Calculated properties

Experiment gives ZnSiO3 (C2/c) a volume of 11.05 Å³/atom (diffraction). When clinopyroxene ZnSiO₃ (No. 15) is calculated with r2SCAN meta-GGA, the cell volume per atom is 11.1 A^3/atom.

We ran r²SCAN+rVV10 on CuHg₂Se (No. 166) and found that its cell volume per atom is 25.5 A^3/atom.

When BeHgZnTe₃ (No. 156) is calculated with r2SCAN meta-GGA, the cell volume per atom is 28.7 A^3/atom.

Measurements on MgAg (Pm-3m) find a volume of 16.85 Å³/atom (diffraction). When B2 MgAg (Pm-3m) is calculated with DFT (PBE), the cell volume per atom is 18.5 A^3/atom.